Calculated properties

formula, symmetry, system, functional, remark, result, expt.
AuTa4SiC2, #187, -, r2SCAN meta-GGA, -, color coordinate L* 77; color coordinate a* 0.00; yellowness (b*) 3; CIELAB chroma C* 3, -
beta-MoAg2O4, -, -, vdW-DF-cx, without LO-TO splitting, maximum zone-center phonon frequency (no LO-TO splitting) 833 cm^-1, "highest zone-centre phonon = 873 cm⁻¹ (powder, micro-Raman)"
InWZr2, #123, -, r2SCAN meta-GGA, -, softest optical mode frequency at q = 0 (negative if unstable) 117.5 cm^-1, -
V2In, I4/mmm, -, r2SCAN meta-GGA, -, calculated band gap Eg 0.00 eV, -
Ag2SiTe3, Cc, holes, HSE06+SOC, -, maximum PF/τ at room temperature with a Seebeck coefficient of at least 100 μV/K in magnitude 5.3 ×10¹⁰ W/(m K² s), -
VKHSe2O7, #11, -, HSE06 hybrid DFT, -, calculated smallest valence-to-conduction band separation at the same k-point 3.77 eV, -
Rb2In2B2P4O18H2, #2, -, r2SCAN meta-GGA, without LO-TO splitting, maximum zone-center phonon frequency (no LO-TO splitting) 3668 cm^-1, -
Cu2MgSr8, #12, -, r2SCAN meta-GGA, -, Mg-site Vzz -0.99 ×10²¹ V/m²; asymmetry parameter η of the Mg EFG tensor 0.42; absolute value of the nuclear quadrupole coupling constant of magnesium 4.74 MHz; highest ν_NQR(Mg) 1.38 MHz; Cu-site Vzz -0.74 ×10²¹ V/m²; asymmetry parameter η of the Cu EFG tensor 0.80, -